r²SCAN run on Sn₂CoSr [Cmcm, #63] finished: plasma frequency ω_p = 2.28 eV, rms band velocity at the Fermi level = 3.66 ×10⁵ m/s, ρ·λ = 37.2 ×10⁻¹⁶ Ω m², smallest intraband plasma frequency = 1.37 eV, ħω_p (max) = 2.69 eV, resistivity–mean free path product along the best axis = 27.3 ×10⁻¹⁶ Ω m²
r²SCAN run on SrPd4Sn4 [I4/m] finished: plasma frequency ω_p = 2.27 eV, rms band velocity at the Fermi level = 5.05 ×10⁵ m/s, ρ·λ = 55.1 ×10⁻¹⁶ Ω m², smallest intraband plasma frequency = 1.90 eV, ħω_p (max) = 2.85 eV, resistivity–mean free path product along the best axis = 37.0 ×10⁻¹⁶ Ω m²
r2SCAN+rVV10 run on Hf3VSe8 [R-3m] finished: plasma frequency ω_p = 1.40 eV, rms band velocity at the Fermi level = 2.78 ×10⁵ m/s, ρ·λ = 76.3 ×10⁻¹⁶ Ω m², smallest intraband plasma frequency = 0.34 eV, ħω_p (max) = 1.70 eV, resistivity–mean free path product along the best axis = 52.3 ×10⁻¹⁶ Ω m²
r²SCAN run on Pd₂RhSc [P4/mmm, #123] finished: plasma frequency ω_p = 5.03 eV, rms band velocity at the Fermi level = 3.79 ×10⁵ m/s, ρ·λ = 8.05 ×10⁻¹⁶ Ω m², smallest intraband plasma frequency = 4.81 eV, ħω_p (max) = 5.43 eV, resistivity–mean free path product along the best axis = 6.58 ×10⁻¹⁶ Ω m²
r²SCAN run on Sc2HfCuAu2Zn3 [Amm2] finished: plasma frequency ω_p = 3.76 eV, rms band velocity at the Fermi level = 3.80 ×10⁵ m/s, ρ·λ = 15.4 ×10⁻¹⁶ Ω m², smallest intraband plasma frequency = 2.24 eV, ħω_p (max) = 5.52 eV, resistivity–mean free path product along the best axis = 7.83 ×10⁻¹⁶ Ω m²
r²SCAN run on low-temperature covellite (copper monosulfide) finished: plasma frequency ω_p = 3.41 eV, rms band velocity at the Fermi level = 5.17 ×10⁵ m/s, ρ·λ = 22.0 ×10⁻¹⁶ Ω m², smallest intraband plasma frequency = 1.34 eV, ħω_p (max) = 4.08 eV, resistivity–mean free path product along the best axis = 15.5 ×10⁻¹⁶ Ω m²; vs lab value: CuS (P63/mmc): plasma energy = 4.5 eV (nanostructure, Drude fit)
r²SCAN run on PuAl3 [R-3m] finished: plasma frequency ω_p = 1.19 eV, rms band velocity at the Fermi level = 1.20 ×10⁵ m/s, ρ·λ = 48.2 ×10⁻¹⁶ Ω m², smallest intraband plasma frequency = 1.13 eV, ħω_p (max) = 1.31 eV, resistivity–mean free path product along the best axis = 44.9 ×10⁻¹⁶ Ω m²
r²SCAN run on Fe₄MoHf [F-43m, #216] finished: plasma frequency ω_p = 3.19 eV, rms band velocity at the Fermi level = 2.53 ×10⁵ m/s, ρ·λ = 13.4 ×10⁻¹⁶ Ω m², transport spin polarization P_t = 7 %
r²SCAN run on SnZnRuCo [F-43m, #216] finished: plasma frequency ω_p = 4.62 eV, rms band velocity at the Fermi level = 6.56 ×10⁵ m/s, ρ·λ = 15.3 ×10⁻¹⁶ Ω m²
r2SCAN+rVV10 run on Bi₂Se [P-3m1, #164] finished: plasma frequency ω_p = 3.02 eV, rms band velocity at the Fermi level = 4.78 ×10⁵ m/s, ρ·λ = 27.6 ×10⁻¹⁶ Ω m², smallest intraband plasma frequency = 2.33 eV, ħω_p (max) = 3.31 eV, resistivity–mean free path product along the best axis = 23.1 ×10⁻¹⁶ Ω m²
r²SCAN run on Zn₃Ni₁₂Nb [P4/mmm, #123] finished: plasma frequency ω_p = 3.22 eV, rms band velocity at the Fermi level = 2.82 ×10⁵ m/s, ρ·λ = 16.5 ×10⁻¹⁶ Ω m², smallest intraband plasma frequency = 2.33 eV, ħω_p (max) = 3.58 eV, resistivity–mean free path product along the best axis = 13.3 ×10⁻¹⁶ Ω m²
r2SCAN+rVV10 run on Ga4Bi3As [P-43m] finished: plasma frequency ω_p = 0.60 eV, rms band velocity at the Fermi level = 3.60 ×10⁵ m/s, ρ·λ = 544 ×10⁻¹⁶ Ω m²
r²SCAN run on Zr₅H₈ [I4/m, #87] finished: plasma frequency ω_p = 3.31 eV, rms band velocity at the Fermi level = 4.22 ×10⁵ m/s, ρ·λ = 19.8 ×10⁻¹⁶ Ω m², smallest intraband plasma frequency = 3.17 eV, ħω_p (max) = 3.56 eV, resistivity–mean free path product along the best axis = 18.3 ×10⁻¹⁶ Ω m²
r2SCAN+rVV10 run on SnPdTe₄ [P2/m, #10] finished: plasma frequency ω_p = 4.50 eV, rms band velocity at the Fermi level = 7.20 ×10⁵ m/s, ρ·λ = 18.2 ×10⁻¹⁶ Ω m², smallest intraband plasma frequency = 4.15 eV, ħω_p (max) = 5.11 eV, resistivity–mean free path product along the best axis = 14.2 ×10⁻¹⁶ Ω m²
r²SCAN run on InAu₂Dy₂ [P4/mbm, #127] finished: plasma frequency ω_p = 3.92 eV, rms band velocity at the Fermi level = 4.66 ×10⁵ m/s, ρ·λ = 17.1 ×10⁻¹⁶ Ω m², smallest intraband plasma frequency = 2.96 eV, ħω_p (max) = 5.34 eV, resistivity–mean free path product along the best axis = 9.65 ×10⁻¹⁶ Ω m²
r²SCAN run on Pt₃Ni₂Y [P6/mmm, #191] finished: plasma frequency ω_p = 4.63 eV, rms band velocity at the Fermi level = 3.98 ×10⁵ m/s, ρ·λ = 9.76 ×10⁻¹⁶ Ω m², smallest intraband plasma frequency = 4.32 eV, ħω_p (max) = 5.18 eV, resistivity–mean free path product along the best axis = 7.34 ×10⁻¹⁶ Ω m²
r²SCAN run on MnCrNbTa [P4mm, #99] finished: plasma frequency ω_p = 5.48 eV, rms band velocity at the Fermi level = 6.00 ×10⁵ m/s, ρ·λ = 10.4 ×10⁻¹⁶ Ω m², smallest intraband plasma frequency = 5.21 eV, ħω_p (max) = 5.61 eV, resistivity–mean free path product along the best axis = 9.92 ×10⁻¹⁶ Ω m²
r²SCAN run on Pd5SiBi [P4/mmm] finished: plasma frequency ω_p = 4.30 eV, rms band velocity at the Fermi level = 5.53 ×10⁵ m/s, ρ·λ = 15.6 ×10⁻¹⁶ Ω m², smallest intraband plasma frequency = 4.18 eV, ħω_p (max) = 4.36 eV, resistivity–mean free path product along the best axis = 14.9 ×10⁻¹⁶ Ω m²
r²SCAN run on PdSnSe2 [Pmn21] finished: plasma frequency ω_p = 2.37 eV, rms band velocity at the Fermi level = 4.48 ×10⁵ m/s, ρ·λ = 40.6 ×10⁻¹⁶ Ω m², smallest intraband plasma frequency = 1.28 eV, ħω_p (max) = 3.29 eV, resistivity–mean free path product along the best axis = 22.5 ×10⁻¹⁶ Ω m²
r²SCAN run on BaNi2In2 [C2/m] finished: plasma frequency ω_p = 3.95 eV, rms band velocity at the Fermi level = 4.69 ×10⁵ m/s, ρ·λ = 15.8 ×10⁻¹⁶ Ω m², smallest intraband plasma frequency = 3.22 eV, ħω_p (max) = 4.55 eV, resistivity–mean free path product along the best axis = 11.3 ×10⁻¹⁶ Ω m²
r²SCAN run on Ga₃ZnCa₃ [C2/m, #12] finished: plasma frequency ω_p = 3.13 eV, rms band velocity at the Fermi level = 4.27 ×10⁵ m/s, ρ·λ = 22.6 ×10⁻¹⁶ Ω m², smallest intraband plasma frequency = 2.43 eV, ħω_p (max) = 4.00 eV, resistivity–mean free path product along the best axis = 14.1 ×10⁻¹⁶ Ω m²
r²SCAN run on Pd₆Ba₂GeSb [C2/m, #12] finished: plasma frequency ω_p = 2.76 eV, rms band velocity at the Fermi level = 4.05 ×10⁵ m/s, ρ·λ = 28.4 ×10⁻¹⁶ Ω m², smallest intraband plasma frequency = 2.18 eV, ħω_p (max) = 3.06 eV, resistivity–mean free path product along the best axis = 24.4 ×10⁻¹⁶ Ω m²
r²SCAN run on Ga₃YLa [Cmcm, #63] finished: plasma frequency ω_p = 2.63 eV, rms band velocity at the Fermi level = 4.04 ×10⁵ m/s, ρ·λ = 30.1 ×10⁻¹⁶ Ω m², smallest intraband plasma frequency = 1.80 eV, ħω_p (max) = 3.33 eV, resistivity–mean free path product along the best axis = 19.6 ×10⁻¹⁶ Ω m²
r²SCAN run on Ga₆InSc₅ [Immm, #71] finished: plasma frequency ω_p = 2.94 eV, rms band velocity at the Fermi level = 3.89 ×10⁵ m/s, ρ·λ = 23.7 ×10⁻¹⁶ Ω m², smallest intraband plasma frequency = 2.34 eV, ħω_p (max) = 3.37 eV, resistivity–mean free path product along the best axis = 16.9 ×10⁻¹⁶ Ω m²
r²SCAN run on Cu₃AsO₄ [P-43m, #215] finished: plasma frequency ω_p = 1.53 eV, rms band velocity at the Fermi level = 1.86 ×10⁵ m/s, ρ·λ = 56.3 ×10⁻¹⁶ Ω m²
r²SCAN run on InCa₄Ge [C2/c, #15] finished: plasma frequency ω_p = 2.44 eV, rms band velocity at the Fermi level = 5.84 ×10⁵ m/s, ρ·λ = 70.2 ×10⁻¹⁶ Ω m², smallest intraband plasma frequency = 0.54 eV, ħω_p (max) = 4.12 eV, resistivity–mean free path product along the best axis = 29.5 ×10⁻¹⁶ Ω m²
r²SCAN run on AgZr₄C₃ [P6₃/mmc, #194] finished: plasma frequency ω_p = 2.74 eV, rms band velocity at the Fermi level = 3.22 ×10⁵ m/s, ρ·λ = 24.6 ×10⁻¹⁶ Ω m², smallest intraband plasma frequency = 2.07 eV, ħω_p (max) = 3.02 eV, resistivity–mean free path product along the best axis = 21.2 ×10⁻¹⁶ Ω m²
r²SCAN run on Pt₃Rh₃Np₂ [Pmmm, #47] finished: plasma frequency ω_p = 3.95 eV, rms band velocity at the Fermi level = 3.15 ×10⁵ m/s, smallest intraband plasma frequency = 3.57 eV, ħω_p (max) = 4.15 eV
r²SCAN run on Ba3ZnIn2 [Cmmm] finished: plasma frequency ω_p = 3.82 eV, rms band velocity at the Fermi level = 5.18 ×10⁵ m/s, ρ·λ = 19.3 ×10⁻¹⁶ Ω m², smallest intraband plasma frequency = 3.54 eV, ħω_p (max) = 4.16 eV, resistivity–mean free path product along the best axis = 16.2 ×10⁻¹⁶ Ω m²
r²SCAN run on AlMg₄La₁₅ [P4/mmm, #123] finished: plasma frequency ω_p = 2.29 eV, rms band velocity at the Fermi level = 2.42 ×10⁵ m/s, ρ·λ = 24.8 ×10⁻¹⁶ Ω m², smallest intraband plasma frequency = 2.12 eV, ħω_p (max) = 2.38 eV, resistivity–mean free path product along the best axis = 23.1 ×10⁻¹⁶ Ω m²
r2SCAN+rVV10 run on ScTeSe [Cmcm, #63] finished: plasma frequency ω_p = 3.42 eV, rms band velocity at the Fermi level = 7.52 ×10⁵ m/s, ρ·λ = 34.6 ×10⁻¹⁶ Ω m², smallest intraband plasma frequency = 1.19 eV, ħω_p (max) = 5.67 eV, resistivity–mean free path product along the best axis = 13.8 ×10⁻¹⁶ Ω m²
r²SCAN run on Ti3FeAl3Ge2 [P-62m] finished: plasma frequency ω_p = 1.99 eV, rms band velocity at the Fermi level = 2.27 ×10⁵ m/s, ρ·λ = 33.7 ×10⁻¹⁶ Ω m², smallest intraband plasma frequency = 0.99 eV, ħω_p (max) = 2.33 eV, resistivity–mean free path product along the best axis = 25.6 ×10⁻¹⁶ Ω m²